Computed values

Formula  Symmetry  Case  Method  Remark  Result  experiment
CeCs2I6  Fm-3m, no. 225  -  r2SCAN  -  V/N 48.5 Å^3/atom  -
PtSSb  Pca21, no. 29  -  r²SCAN, for the best-conducting or the mean polarisation  -  energy of the first plasmon for the polarisation of highest conductivity or averaged over polarisations 18.58 eV  -
BCaOs  P4/nmm, no. 129  wavelength: 1000, thickness: 10  r2SCAN  -  b* color value (+ yellow, − blue) -13; CIE 1976 a,b chroma 14; integrated solar absorptance A_sol of an optically flat surface 57 %; visible light transmittance of a film 10 nm thick 72 %; width of the photon-energy interval showing hyperbolic behaviour 0.00 eV; reflectance difference between polarizations at 1000 nm 26 points  -
Ba3NbSb5  P63/mcm, no. 193  -  r2SCAN  -  net magnetic moment μ 0.00 Bohr magnetons per atom  -
C2SiZr  P3m1, no. 156  -  r2SCAN  -  V/N 13.4 Å^3/atom  -
Pt2Tl  P63/mmc, no. 194  -  r2SCAN  -  ΔEf 0.04 eV atom⁻¹  -
Bi2Sn5As2Te5  R-3m  -  r²SCAN+rVV10  -  ΔEf -0.20 eV atom⁻¹  -
B2 VRu  Pm-3m  +1.8% shear strain between [001] and [110]  TPSS  -  electronic DOS in a window of about ±0.2 eV centered on the Fermi energy 1.562 states/eV per atom; average electron speed at the Fermi level 3.091 10⁵ m/s; E_strain 1.625 meV per atom; σ_shear 2.096 GPa  -
HfNiBeB3  Amm2  -  r2SCAN  -  D_calc 8.46 g cm⁻³; energy above the convex hull of competing phases 264 meV per atom; energy of cohesion 5.99 eV atom⁻¹; total density of states (TDOS) at EF 0.32 per eV per atom  -
Al5GaPd4  P-3m1, no. 164  -  r2SCAN  -  net magnetic moment μ 0.00 Bohr magnetons per atom  -
Ac6I10Pt  P-1, no. 2  -  r²SCAN+rVV10  -  net magnetic moment μ 0.00 Bohr magnetons per atom  -
CTaTi  P3m1, no. 156  -  PBEsol  -  ΔEf -0.65 eV atom⁻¹  -
crystal of silicon grown at 1100 °C with boron impurities at a density of 10^20.07 cm⁻³  -  -  Ours   (r²SCAN)  -  log10 of the free hole concentration p in cm⁻³ 20.07; acceptor binding energy 0.0274 eV; dopant supersaturation 0.0321 eV  -
Ti2ReO6  P42/mnm  -  r2SCAN  the magnetic order is undecided  net magnetic moment μ 0.00 Bohr magnetons per atom  -
carbon  Fd-3m, no. 227  at p = 12 GPa  PBE  -  V/N 5.5 Å^3/atom  C (Fd-3m) at ambient pressure: volume 5.67 Å³/atom (313 K, diffraction)
Na-doped SnSe (10^18 cm⁻³) grown at 340 °C with an anion share of 1  -  -  VASP (PBEsol with hybrid band edges)  in holes, at the solubility limit  log₁₀(doping limit/cm⁻³) 19.58  -